Calculated properties

LaLuAl2O6 (space group R32) | r²SCAN | volume: 10 Å³/atom
VMo3Au2 (space group P1) | HSE | volume: 16 Å³/atom
LiGaSnSe4 (space group Aem2) | PET-OMAD-S (machine-learned potential) | volume: 25 Å³/atom
RbCuScSe3 (space group Cmcm) | r²SCAN+rVV10 | volume: 25 Å³/atom
Sc3MgPtP5 (space group R3m) | r²SCAN+rVV10 | volume: 18 Å³/atom
Ti5Ga4 (space group P63/mcm) | r²SCAN | volume: 16 Å³/atom; vs experiment: volume 16.21 Å³/atom (diffraction)
scandium monoxide (space group Pmmn) | r²SCAN | volume: 14 Å³/atom
Sc4SiTe3 (space group P2/c) | r²SCAN | volume: 24 Å³/atom
lead tetragermanate (space group P-6c2) | GGA-PBEsol | volume: 14 Å³/atom; vs experiment: PbGe4O9 (C2): volume 12.59 Å³/atom (diffraction)
sodium trititanate (space group P21/m) | r²SCANh | volume: 12 Å³/atom; vs experiment: volume 12.16 Å³/atom (diffraction)
SrTi2F11 (space group P-1) | r²SCAN | volume: 14 Å³/atom
BaAg2GeSi (space group I4mm) | r²SCAN-L | volume: 23 Å³/atom